| Formula | Space group | System | Method | Average volume per atom [Å³ per atom] | expt. |
|---|---|---|---|---|---|
| FeAs2 | Pnnm | at 10 GPa | rev-vdW-DF2 | 14.5 | FeAs2 (Pnnm) at ambient pressure: volume = 15.23 Å³/atom (diffraction) |
| IrNaTe2 | #166 | - | r2SCAN meta-GGA | 25.5 | - |
| Co2PO5H | #9 | - | r2SCAN meta-GGA | 10.4 | - |
| Al3Ti | #65 | - | DFT (PBEsol) | 15.9 | - |